Simulation summary

We ran BEEF-vdW on Be in No. 194 (remark: the same as without the splitting, since it has no polar mode) and found that its highest phonon at Γ with LO-TO splitting is 708 cm⁻¹. When Sn<sub>2</sub>MgPbBr<sub>8</sub> in No. 10 is calculated with r²SCAN+rVV10, the mean Bader basin volume (Pb) is 25.5 Å³, the mean Bader basin volume (Mg) is 6.1 Å³, the mean Bader basin volume (Sn) is 23.5 Å³ and the mean Bader basin volume (Br) is 38.6 Å³. We ran r²SCAN+rVV10 on P6<sub>3</sub>/mmc WSe<sub>2</sub>(0001) covered by P-4m2 Ga<sub>2</sub>AsP(001) [zincblende (100)] and found that its work of separation is 0.318 J/m², its shortest distance across is 3.06 Å and its interface dipole is 0.276 eV. We ran r2SCAN on ZrP<sub>2</sub>O<sub>7</sub> in No. 14 and found that its calculated band gap is 5.15 eV. We ran r2SCAN on the (10-11) surface of Sr6YSc(BO3)6 in R-3 (ending in half a plane of ScO2 over O) and found that its outer atoms move out from slab middle (Sc) is -0.07 Å. We ran HSE06 with spin–orbit coupling on n-type carriers in ordered Mg<sub>0.5</sub>Cd<sub>0.5</sub>S in No. 160 and found that its Seebeck coefficient at 900 K (doping 1e+18 per cm³) is -445 μV/K, its Seebeck coefficient at 900 K (doping 1e+19 per cm³) is -252 μV/K and its Seebeck coefficient at 900 K (doping 1e+20 per cm³) is -95 μV/K. We ran r2SCAN on Fe2Pd3Au in P4/mmm and found that its formation energy is -0.13 eV/atom. When NbPd6In in P4/mmm is calculated with r2SCAN, the reflectance (450 nm) is 64 %, the reflectance (550 nm) is 68 %, the reflectance (633 nm) is 62 % and the reflectance (650 nm) is 61 %. When PtAg<sub>2</sub>O<sub>4</sub> in No. 12 is calculated with r2SCAN, the field gradient Vzz (Ag) is -8.87 ×10²¹ V/m² and the field gradient's asymmetry (Ag) is 0.17. We ran r²SCAN+rVV10 on P4mm BaTiO<sub>3</sub>(210) covered by R-3m MoB<sub>2</sub>(10-14) and found that its shortest distance across is 1.41 Å and its interface dipole is 1.43 eV. When Ta<sub>2</sub>RuO<sub>7</sub>F in No. 65 is calculated with r2SCAN, the formation energy is -2.49 eV/atom. When Si on Al's site in Ag2Al2Te3S in C2 (in the growth that favours it most) is calculated with r²SCAN+rVV10 with HSE06 band edges, the formation energy with Fermi level in mid gap is 0.81 eV. When AuGeS in Amm2 is calculated with r2SCAN, the resistivity times mean free path along worst axis is 32.3 ×10⁻¹⁶ Ω m². Experiment gives PtAl2 (Fm-3m) a formation enthalpy of -252 kJ/mol (quoted from the de Boer and Pretorius compilations). When fluorite-type PtAl2 in Fm-3m is calculated with r²SCAN+rVV10, the formation energy is -0.93 eV/atom. When a dilute Mo solute in rock-salt TaC in Fm-3m is calculated with r2SCAN (remark: it replaces Ta), the heat of solution at saturation is 0.35 eV and the change of volume is -0.8 Å³ per solute atom. We ran SevenNet-0 (machine-learned potential) on Mg2SiGeSe6 in R3 and found that its formation energy is -0.54 eV/atom.